SrCu2Si2 [I4/mmm] was studied in PBEsol, where its C33 equals 168.2 GPa, its C44 equals 67.84 GPa, its Hill-averaged Poisson ratio equals 0.235, its speed of sound (longitudinal, polycrystalline) equals 5.743 km s⁻¹, its S-wave velocity of the polycrystalline material equals 3.382 km s⁻¹ and its elastic Debye temperature θ_D equals 435.0 K.
Ni₁₇Ag₆Ge₃ [#2] was studied in r2SCAN, where its mean atomic volume equals 12 A^3/atom.
AgNCO [R3m] was studied in PBE, where its mean atomic volume equals 16 A^3/atom.
Within PBE+D3(BJ), a sheet of Bi2Sb2As3Br3 [Cm] (2 layers) is found to have a cleavage energy E_cl of 0.3 J m-2.
Within r2SCAN, RbBaGdH₆ [#174] is found to have a calculated minimum direct energy gap of 3.74 eV.
AgCuO [#63] was studied in LDA, where its ΔH_f equals -0.4 eV/atom.
Within WC, w-boron nitride is found to have an average electron effective mass of 0.41 mₑ.
Na₂HgO₂ [#139] was studied in PBEsol, where its ΔH_f equals -1.1 eV/atom.
Within anisotropic Eliashberg theory in PBEsol, L12 MgAg₃ is found to have a T_c obtained by solving the anisotropic Eliashberg equations of 0.0 K.
Within r²SCAN+rVV10, KCuSe [#194] is found to have a ΔH_f of -0.8 eV/atom.
Within PBE+D3, hexagonal Li3P [P63/mmc] (+0.5% biaxial strain in the (11-20) plane) is found to have a mean atomic volume of 14 A^3/atom. Experimentally, unstrained Li3P (P63/mmc) has a volume of 14.63 Å³/atom (167 K, diffraction).
BaSrAg₄Se₄ [#123] was studied in HSEsol, where its calculated minimum direct energy gap equals 1.43 eV, its mass per unit volume equals 6.89 g/cm^3 and its E_hull (compound itself excluded from the hull) equals 51 meV per atom.
CaZrTeO₆ [#149] was studied in r2SCAN, where its ion-clamped dielectric constant (r²SCAN) equals 3.56.
Within PBEsol+DMFT at 600 K, Ba₃Mo₂O₅N₂ [#139] (double counting: following, kelvin: 600) is found to have a DMFT magnetic-ion character of the band-edge states (lesser of the two edge values, 0 if there is no gap or a broad band defines it) of 0.0 %.
Cs2CaCl4 [I4/mmm] was studied in r²SCAN0, where its mean atomic volume equals 36 A^3/atom.
HfGaAl [#141] was studied in r2SCAN, where its mass per unit volume equals 8.88 g/cm^3, its E_hull (compound itself excluded from the hull) equals 35 meV per atom, its atomisation energy per atom equals 4.74 eV/atom and its DOS at E_F equals 0.21 per eV per atom.